First-principles data

ordered Mg1.5Cd0.5Hf2Co3 (space group #6) was studied in GGA-PBEsol, where its electronic density of states near the Fermi level (within about 0.4 eV) equals 0.797 states/eV per atom.
intermetallic FePd3Au (space group #15) was studied in r²SCAN, where its net spin moment equals 0.8 Bohr magnetons per atom.
melt-quenched amorphous Sn23In12.4O64.6 was studied in r2SCAN+rVV10 (remark: a learned potential made the glass), where its dens. equals 6.693 g/cm3, its tensile modulus equals 119.701 GPa, its average cation CN equals 5.841, its mean bond length equals 2.099 Å and its ΔEf equals -1.766 eV per atom.
Within phonons alone in r2SCAN, at 300 K, intermetallic CaYAl6 (space group #123) (spin-orbit: if heavy) is found to have a phonon contribution to the electrical resistivity at 300 K of 12.15 micro-ohm cm and an electron mean free path λ at 300 K (r2SCAN, with any SOC correction) of 13.1 nm.
CrH2P3O10 (space group P21/c) was studied in r2SCAN+U and HSE06, where its εs equals 5.
Hf4CNS2 (space group #164) was studied in r²SCAN, where its bulk modulus equals 186 GPa.
Within r²SCAN, TlAc(PO4)2 (space group #148) is found to have an average volume per atom of 13 Å^3/atom.
Within HSE, melt-quenched amorphous Si19.3Ta11.2Al3.4O54.9N11.2 (remark: a learned potential made the glass) is found to have a calculated band gap (tail states included) of 3.808 eV.
Within vdW-DF-cx, the tantalum silicide Ta3Si2 (space group #127) is found to have a crystallographic density Dx of 12.80 g/cm3, an energy relative to competing phases of 46 meV atom⁻¹ and a DOS at EF of 0.64 per eV per atom.
the barium bismuth iron sulfide Ba2BiFeS5 (space group #62) was studied in r2SCAN+rVV10, where its formation energy from the elements equals -1.5 eV per atom.
Within r²SCAN, the (100) surface of calcium platinum oxide Ca2PtO4 (space group #55) (O-terminated, with O and Ca beneath, from the bulk band edges) is found to have a surface electron affinity χ of 3.5 eV.
Within r2SCAN+rVV10, Y5As4Te (space group Immm) is found to have a partial DOS of Y 4d states at EF per eV and Y atom of 0.31, a partial DOS of As 4s states at EF per eV and As atom of 0.001, a partial DOS of As 4p states at EF per eV and As atom of 0.054, a partial DOS of Te 5s states at EF per eV and Te atom of 0.001 and a partial DOS of Te 5p states at EF per eV and Te atom of 0.041.
Within r2SCAN+rVV10, C9H7BN10 (space group #2) is found to have a formation energy from the elements of 0.1 eV per atom.
Within r2SCAN shifted to the HSE06 gap, the zirconium osmium palladium antimonide Zr2OsPdSb2 (space group #122) is found to have a calculated absorption onset relative to the band gap of 0.53 eV, a direct absorption onset at α = 10 μm⁻¹ of 2.19 eV, a direct-transition absorption coefficient α(589 nm) of 4.5 per μm and a maximum theoretical PV efficiency for a 0.5-micrometer-thick absorber (direct absorption only) of 19.2 %.
Within r2SCAN+U, orthorhombic Pr2NiO4 (space group #64) is found to have a M_tot (excl. 4f) of 0.00 μB per formula unit.
α-Bi2Se3 was studied in LDA, where its bulk modulus equals 44 GPa. In experiments on it, the bulk modulus is 53 GPa (rhombohedral tetradymite, 300 K, high-pressure powder XRD).
zircon-type ScVO4 was studied in GGA-PBEsol (remark: without LO-TO splitting), where its highest-frequency Γ mode without LO–TO splitting equals 923 1/cm. Experimentally, it has a highest zone-centre phonon of 914.2 cm⁻¹ (powder, Raman).
P42/mnm V8N(100) on C2/m Ga2O3(100) was studied in r2SCAN+rVV10 (remark: this method failed a lab check: work of separation), where its work per unit area to separate the interface into two free surfaces equals 2.60 J m⁻².
the nickel gallium aluminum sulfide Ni2GaAlS5 (space group #12) was studied in r2SCAN+rVV10, where its crystallographic density Dx equals 4.15 g/cm3, its energy relative to competing phases equals 40 meV atom⁻¹ and its cohesive energy of the solid equals 4.32 eV per atom.
β-HfB2O5 was studied in HSE06+D3, where its elastic constant C33 equals 478 GPa, its elastic constant C44 equals 165 GPa and its elastic constant C66 equals 141 GPa.
Within r²SCAN, an Ag dopant on an Ir site (Ag_Ir) (site 2 of 3) in intermetallic WIr2Rh (space group #38) (substitution level 1/16) is found to have an electronic density of states near the Fermi level (within about 0.4 eV) of 0.596 states/eV per atom.
InGeS (space group #166) was studied in r2SCAN+rVV10, where its bulk modulus equals 37 GPa.
Within r2SCAN+U, the rubidium manganese titanium oxide RbMn2Ti2O7 (space group #44) is found to have an average QTAIM charge of Rb of 0.86 e, an average QTAIM charge of Mn of 1.65 e, an average QTAIM charge of Ti of 2.31 e and an average QTAIM charge of O of -1.25 e.
Within r2SCAN+rVV10, Ba3AsN (space group #12) is found to have a formation energy from the elements of -1.1 eV per atom.
Within r²SCAN, intermetallic Mg5AgIn8 (space group #82) is found to have a worst-axis ρ0λ of 20.9 ×10⁻¹⁶ Ω m².
Within r2SCAN+rVV10 with HSE06 band edges, an O dopant on a Sb site (O_Sb) in hexagonal antiperovskite Ba3SbN (Δμ at the growth limit of lowest defect ΔHf) (remark: further charges may be stable) is found to have a formation energy at the VBM for charge state +1 of 1.37 eV and a formation energy at the VBM for charge state 0 of 2.04 eV.
Within r²SCAN, BaGaGeH (space group #156) (temperature: 600 K) is found to have a median vg (heat carriers) of 2.1 km/s.
the hafnium zirconium oxide HfZrO (space group #14) was studied in r²SCAN, where its bulk modulus equals 177 GPa.
HfSnTe4 (space group P-3m1) (at 2 GPa) was studied in HSE12, where its electronic density of states near the Fermi level (within about 0.4 eV) equals 0.147 states/eV per atom.
Within r2SCAN with HSE06 band edges, a vacant Cu site (Va_Cu) in AgCu2PS4 (space group #121) (Δμ at the growth limit of lowest defect ΔHf) is found to have a formation energy at the VBM for charge state 0 of 0.57 eV and a formation energy at the VBM for charge state -1 of 0.67 eV.
KGdBeF6 (space group P21/m) was studied in r²SCAN, where its depth of the opposite-spin valence-band top below the VBM equals 0.29 eV.
cubic tantalum(100) covered by rhombohedral trinickel diselenide (10-11) was studied in r2SCAN+rVV10, where its work per unit area to separate the interface into two free surfaces equals 3.70 J m⁻², its shortest nearest-neighbour distance across the interface equals 2.45 Å and its contact potential difference V_CPD equals 0.717 eV.